Calculated properties

[r2SCAN] SrWO4 (P4/nbm): pressure derivative of the highest mode frequency = 2.4 cm-1/GPa, Grüneisen parameter γi of the highest-wavenumber mode = 0.18, lowest mode gamma of vibrations at 50 cm-1 or higher = -2.6, bulk modulus = 69 GPa; vs measured: SrWO4 (scheelite, I41/a): bulk modulus 63 GPa (powder, ADXRD in diamond-anvil cell)